r2SCAN predicts that SiP2 (P-3m1) has a net magnetic moment μ of 0.00 μB per atom. r2SCAN+rVV10 predicts that monoclinic Ba₁₅SrTi₁₆O₄₈ (Cm) has a ρ_calc of 5.98 g/cm3, a decomposition energy (negative if stable) of 1 meV per atom and an atomisation energy per atom of 6.63 eV/atom. HSE06 predicts that orthorhombic silyl chloride (Cmc2₁) has a calculated direct band gap of 7.16 eV. PW91 gives a (100) slab of dimanganese arsenide (thickness ≈ 7 Å, Fe substituted for the outermost Mn) a net magnetic moment μ of 1.68 μB per atom. VASP (PBEsol) gives (Be, B)-codoped GaAs (10^17.3 and 10^19.2 cm⁻³, respectively) grown at 900 °C with anion share 0.5 under a hydrogen partial pressure of 10^−1 bar and post-annealed at 725 °C (remark: in holes, at the solubility limit) a log10 of the doping limit in cm⁻³ of 20.77. HSE06@PBE predicts that cristobalite-type boron orthophosphate (I-4) has a calculated electronic band gap of 9.42 eV. PBE gives the (001) facet of cubic elemental sulfur (Pm-3m) (10.2-Å-thick slab) (remark: doubtful: the cells may differ in a second way, such as a distortion that only some of them made, so their differences needn't come from the stated change) a specific surface energy of -0.07 J m-2. PBEsol predicts that tetragonal Au₄Sn₅ (I4/m) (wavelength: 633, thickness: 10) has a lowest principal plasma energy of 4.73 eV, a reflectance (633 nm) of 72 %, a negative of the ratio of the real to the imaginary part of the permittivity at 633 nm of 0.69, a L* value of 88, a CIELAB red–green component of 0.00 and a CIE 1976 colour parameter b* of 1. r2SCAN+rVV10 gives monoclinic Cs₂TiS₄ (C2/c) a ρ_calc of 3.69 g/cm3, a decomposition energy (negative if stable) of 11 meV per atom and an atomisation energy per atom of 4.11 eV/atom. r2SCAN+rVV10 gives BiSbSe2S (Pnma) an atomic volume of 27.3 Å³ per atom. r2SCAN+rVV10 gives tetragonal LuIn₈P₉S₃₆ (I-4) a largest ratio of the squared effective piezoelectric coefficient e31,f to the absolute permittivity of 2.4 GPa. r2SCAN predicts that Zr2Zn (I4/mmm) has a calculated electronic band gap of 0.00 eV. WC gives zinc monoxide ([0001] axis strained uniaxially by +1.5%) (remark: without LO-TO splitting) a highest optical phonon frequency at Γ of 552 cm^-1. In the lab, ZnO (P63mc) shows a highest zone-centre phonon of 552 cm⁻¹ (the silent B1 mode, at 10 K, by inelastic neutron scattering, on a single crystal). PET-OMat-S (machine-learned potential) gives NiAgRu2 (I4/mmm) a heat of formation of 0.51 eV/atom. r2SCAN predicts that monoclinic Tl₄Hg₃O₄ (P2/m) has a Debye-averaged speed of sound of 1.06 km/s, a maximum sound velocity over all directions of 3.17 km/s, a slowest speed of sound in any crystal direction of 0.71 km/s, a longitudinal acoustic impedance of the polycrystalline aggregate of 18.0 MRayl and a minimum lattice thermal conductivity at room temperature (Cahill model) of 0.26 W m⁻¹ K⁻¹. PBEsol+DMFT at 600 K, paramagnetic gives paramontroseite vanadium(IV) oxide a ratio of the DMFT effective mass to the band mass of 2.2, a linear specific-heat coefficient γ (DMFT, per f.u.) of 28.0 mJ/(mol K²), a largest equal-time local moment ⟨m_z²⟩^(1/2) from dynamical mean-field theory (DMFT) of 1.58 μB, a maximum persistent local moment μ_loc (one Cartesian component, paramagnetic DMFT) of 0.7 μB and a DMFT gap in the paramagnetic phase of 0.0 eV. Experiment gives VO2 (phase not stated) a band gap of 0.6 eV (insulating phase).